First-principles data

Crystal; Symmetry; System; Method; Remark; Result; experimental value
InAg5La12; Immm, #71; -; r²SCAN; -; "product of resistivity and electron mean free path along the least favourable axis 35.4 ×10⁻¹⁶ Ω m²; current spin polarisation P 0.0 %"; -
Cd5TeS4; I-4m2, #119; N incorporated on the S sublattice, site 4f at 0 0.5 0.64, in the growth that favours it most; r2SCAN+rVV10 with HSE06 band edges; -; "formation energy in the +1 charge state with the Fermi level at the valence band maximum 3.92 eV; formation energy in the 0 charge state with the Fermi level at the valence band maximum 3.31 eV; formation energy in the -1 charge state with the Fermi level at the valence band maximum 3.40 eV"; -
C3H8BrNPd; P21/c, #14; -; HSE; -; "theoretical smallest direct gap 4.36 eV; theoretical E_g (with SOC) 4.30 eV"; -
Al2Sc6N; Fm-3m, #225; -; r²SCAN; -; bulk modulus K 83 GPa; -
Tl3(B12H12)Cl; R-3m; -; r²SCAN; -; "distance to the convex hull 2 meV/atom; E_coh per atom 4.23 eV atom⁻¹; mass density 4.12 g/cc; spin-orbit-corrected formation energy per atom -0.284 eV atom⁻¹"; -
B2 GaNi; -; (100)-oriented surface, half a layer of Ga termination above Ni; r²SCAN; -; azimuthally averaged tensile surface stress 2.5 N/m; -
Pb4CaSe3S2; Cm, #8; -; r²SCAN; -; "lowest zone-center optical phonon frequency (negative if imaginary) 16.80 cm⁻¹; ε_∞ (isotropic average) 12.18; isotropically averaged refractive index n(λ → ∞) 3.490"; -
Ni2LuB2C; I4/mmm, #139; -; vdW-DF3-opt2; -; formation enthalpy -0.5 eV atom⁻¹; -
Cu3Ni3Se8; R-3m; -; r²SCAN; -; cell volume per atom 18 Å^3/atom; -
Sn3IrY; I4mm, #107; -; r²SCAN; -; "imaginary part of the interband dielectric function at 3 eV 17; imaginary part of the interband dielectric function at 5 eV 8.8"; -
C12H9GdN2O8; Cc, #9; -; r2SCAN+rVV10; -; "conduction-band effective mass along c 2.7 m_e; b-axis electron effective mass 3.1 m_e"; -
ZnInGaO4; R3m; Li on Ga's site, in the growth that favours it most; r2SCAN with HSE06 band edges; -; defect formation energy at mid-gap 2.41 eV; -
GaN; -; P incorporated on the N sublattice next to H in an interstitial position; HSE; -; "pairing energy for E_F at the VBM (positive = bound) -0.13 eV; pairing energy for E_F at midgap (positive = bound) 0.03 eV; pairing energy for E_F at the CBM (positive = bound) 0.35 eV; pairing energy for neutral pair from neutral constituents (positive = bound) 0.03 eV"; -
LuSc3N4; P-6m2; -; SevenNet-0 (machine-learned potential); -; formation enthalpy -1.8 eV atom⁻¹; -
Rb2SrThS4; P2/m; Y on Th's site; r2SCAN+rVV10 with HSE06 band edges; -; emission FWHM at 300 K for electron capture in charge state 0 0.44 eV; -
ZrCu5P; P4/mmm; on the lattice of ZrIr5P; r²SCAN; -; "⟨d_NN⟩ 2.523 Å; mean radius of the first coordination shell around the copper site 2.643 Å"; -
Al3Ga2Zn2; C2/m, #12; -; MACE-MPA-0 (machine-learned potential); -; cell volume per atom 17 Å^3/atom; -
MgGeN2; I-42d; -; HSE; -; theoretical smallest direct gap 4.00 eV; MgGeN2 (Pna21): band gap = 4.28 eV (film, optical transmittance)
OsNpPN; P4/nmm, #129; -; r²SCAN; -; "product of resistivity and electron mean free path along the least favourable axis 34.7 ×10⁻¹⁶ Ω m²; current spin polarisation P -13 %"; -
TiSe2(0001) on ZnSe(100); -; -; r2SCAN+rVV10; this method failed a lab check: work of separation; interface separation energy 0.300 J m⁻²; -
Cu3ZrS4; I-42m, #121; -; GGA-PBEsol; -; lowest zone-center optical phonon frequency (negative if imaginary) 26.70 cm⁻¹; -
Au2Y2Ca; P4/mbm, #127; -; r²SCAN; -; "real permittivity ε′ at 633 nm -9.2; absorptive part ε_2 of the complex permittivity for 633 nm light 12"; -
MnBi4Se7; C2/m, #12; -; r2SCAN+rVV10; -; "electric field gradient V_zz at Mn -4.79 ×10²¹ V/m²; manganese electric field gradient (EFG) asymmetry parameter 0.10; abs(C_Q) for Mn 38.2 MHz; highest Mn NQR frequency 11.4 MHz"; -
BaAu2SnSeS3; P1; -; r2SCAN+rVV10 and r2SCAN; signs depend on the cell's orientation; "d31 coefficient 0.4 pC/N; d32 coefficient 0.7 pC/N; d33 coefficient -1.2 pC/N; d34 coefficient 1.3 pC/N; d35 coefficient -0.6 pC/N; d36 coefficient 4.7 pC/N"; -